DFT (r2SCAN) predicts that alpha-NbO$_{2}$ (space group I4$_{1}$/a) has a bulk modulus of 237 GPa. Measurements on NbO2 (I41/a) find a bulk modulus of 236 GPa (distorted rutile (alpha), single crystal, ultrasonic measurements).

DFT (r2SCAN) predicts that Ca2MgRh5Si2 (space group P4/mbm) has a resistivity times mean free path along worst axis of 29.4 ×10⁻¹⁶ Ω m².

r²SCAN+rVV10 predicts that C$_{12}$H$_{9}$GdN$_{2}$O$_{8}$ (space group Cc) has a mean electron mass of 4.30 electron masses.

r²SCAN+rVV10 gives Pnma TiSi (001)/F$\bar{4}$3m BN (110) (remark: this method failed a lab check: work of separation) a work of separation of 1.53 J/m².

DFT (r2SCAN) predicts that Y$_{4}$Zr$_{2}$Sn$_{3}$N$_{3}$ (space group C2/c) has an electrons per atom (filled shells, Y 4d) of 1.9, a band centre from the Fermi level (filled shells, Y 4d) of -2.74 eV, an electrons per atom (filled shells, Zr 4d) of 2.7, a band centre from the Fermi level (filled shells, Zr 4d) of -2.71 eV, an electrons per atom (filled shells, Sn 5s) of 1.4 and a band centre from the Fermi level (filled shells, Sn 5s) of -7.58 eV.

HISS gives CeZnPb (space group P63/mmc) a calculated band gap of 0.00 eV.

DFT (r2SCAN) predicts that RhIrPdPt (space group R3m) has a states at the Fermi level of 1.29 per eV per atom.

DFT (r2SCAN) predicts that Mn3RuN (space group Pmmm) has a quadrupole coupling size (N) of 0.140 MHz and a highest NQR line (N) of 0.115 MHz.

DFT (PBEsol) predicts that Ag3InGa2O6 (space group C2/m) has an energy of formation of -1.21 eV per atom.

r²SCAN+U+rVV10 predicts that Rb$_{3}$HgMn$_{2}$Cl$_{9}$ (space group P$\bar{3}$m1) has a net moment of 0.00 μB per atom.

HSE06 + spin-orbit coupling predicts that electrons in Ba3Ta2O8 (space group R-3m) has a highest power factor over relaxation time (300 K) of 2.7 ×10¹⁰ W/(m K² s), a highest power factor over relaxation time (600 K) of 7.6 ×10¹⁰ W/(m K² s) and a highest power factor over relaxation time (900 K) of 14 ×10¹⁰ W/(m K² s).

hybrid DFT (HSE06) gives La(SeO$_{3}$)F (space group P2$_{1}$/c) a calculated least direct gap of 5.46 eV and a calculated band gap with spin-orbit coupling of 5.39 eV.

DFT (r2SCAN) predicts that CrIrGa2 (space group Fm-3m) has a states at Fermi level with spin-orbit coupling of 0.40 per eV per atom.

DFT (r2SCAN) predicts that V$_{3}$Ga$_{2}$N (space group P4$_{1}$32) has a wavelength (dip in reflectance) of 430 nm and a reflectance (dip in reflectance) of 43 %.

r²SCAN+rVV10 predicts that Cs$_{3}$Rb$_{2}$BaBr$_{6}$ (space group C2/m) has a plasma frequency of 1.85 eV, a rms Fermi velocity of 3.89 ×10⁵ m/s, a resistivity times mean free path of 59.6 ×10⁻¹⁶ Ω m², a lowest plasma frequency of 1.34 eV, a highest plasma frequency of 2.20 eV and a resistivity times mean free path along best axis of 44.9 ×10⁻¹⁶ Ω m².

hybrid DFT (HSE06) predicts that a S$_{O}$ center in a-Ga$_{40}$O$_{60}$ (at.%) (site-to-site average) (remark: this method missed its lab check; a learned potential made the glass) has a vertical level above valence band (charge +1 to 0) of 2.79 eV, a vertical level below conduction band (charge +1 to 0) of 0.96 eV, a vertical level above valence band (charge 0 to +1) of 0.14 eV and a vertical level below conduction band (charge 0 to +1) of 3.61 eV.

DFT (r2SCAN) gives TiV2N3 (space group Immm) a bulk modulus of 270 GPa.

DFT (r2SCAN) predicts that ordered In$_{0.5}$Al$_{0.5}$Ag$_{3}$ (space group P4/mmm) has a density of states within about 0.2 eV of the Fermi level of 0.276 states/eV per atom.

r²SCAN+rVV10 gives the 119Sn nuclear gamma resonance (NGR) spectrum of ordered Sn$_{0.5}$Ge$_{0.5}$Te (space group R$\bar{3}$m) an isomer shift against CaSnO3 or SnO2 (Sn) of 3.44 mm/s, a quadrupole splitting (Sn) of 0.03 mm/s, a field gradient Vzz (Sn) of -0.33 ×10²¹ V/m² and a field gradient's asymmetry (Sn) of 0.00.

SCAN+rVV10 predicts that ordered Cd$_{0.125}$Hg$_{0.125}$Zn$_{0.75}$Se (space group P$\bar{4}$2m) (remark: doubtful: it includes the strain energy of another functional's geometry) has an energy of formation of -0.66 eV per atom.

DFT (PBEsol) gives ZnMoF$_{6}$ (space group R$\bar{3}$) a net moment of 0.25 μB per atom.

hybrid DFT (HSE06) predicts that RuAl (space group I41/amd) has a density of states within about 0.2 eV of the Fermi level of 0.526 states/eV per atom and a mean Fermi velocity of 4.393 10⁵ m/s.

DFT (r2SCAN) predicts that YCu$_{2}$Ge$_{2}$ (space group I4/mmm) has an interband ε2 (0.5 eV) of 24, an interband ε2 (0.75 eV) of 25, an interband ε2 (1 eV) of 29, an interband ε2 (1.25 eV) of 28, an interband ε2 (1.5 eV) of 27 and an interband ε2 (2 eV) of 15.

r²SCAN with HSE06 band edges predicts that an In$_{i}$ center in AuInS (space group P2$_{1}$/c) (defect formation energy minimized over growth conditions) has a formation energy with Fermi level at valence band top (charge +1) of 1.08 eV, a formation energy with Fermi level at valence band top (charge 0) of 2.44 eV and a formation energy with Fermi level at valence band top (charge -1) of 3.95 eV.

hybrid DFT (HSE06) gives NaCl-type BaO a calculated smallest direct gap of 3.356 eV. Experiment gives BaO (Fm-3m) a smallest direct gap of 3.98 eV (NaCl type, single crystal, 2 K, direct gap at X point).

DFT (r2SCAN) gives Sr$_{2}$SiO$_{4}$ (space group P2$_{1}$/m) a field gradient Vzz (Si) of -0.53 ×10²¹ V/m² and a field gradient's asymmetry (Si) of 0.89.

DFT (r2SCAN) gives NaAg$_{2}$InCl$_{6}$ (space group R3) (-4.5% (0001) biaxial strain) a static permittivity of 7.5.

HSE06 + spin-orbit coupling gives free carriers (electrons) in Hf$_{2}$ZrNi$_{4}$Bi$_{2}$Sb$_{2}$ (space group I$\bar{4}$2m) a highest power factor over relaxation time (with a coefficient of at least 100 microvolt per K, 300 K) of 10 ×10¹⁰ W/(m K² s) and a highest power factor over relaxation time (with a coefficient of at least 100 microvolt per K, 600 K) of 35 ×10¹⁰ W/(m K² s).

DFT (r2SCAN) predicts that V$_{7}$Rh (space group I4/mmm) has a nearest neighbours (V–V) of 2.53 Å and a nearest neighbours (V–Rh) of 2.59 Å.

PET-OMat-S (machine-learned potential) predicts that LuFeSi (space group I4/mmm) (remark: without LO-TO splitting) has a top optical phonon of 378 cm⁻¹.

DFT (r2SCAN) predicts that NiZn$_{4}$ (space group I4/m) has a plasma frequency of 6.34 eV, a rms Fermi velocity of 9.25 ×10⁵ m/s, a resistivity times mean free path of 12.2 ×10⁻¹⁶ Ω m², a lowest plasma frequency of 6.22 eV, a highest plasma frequency of 6.56 eV and a resistivity times mean free path along best axis of 11.4 ×10⁻¹⁶ Ω m².

PET-OMat-S (machine-learned potential) predicts that Pt6Ni5Si (space group Cmmm) has a bulk modulus of 216 GPa.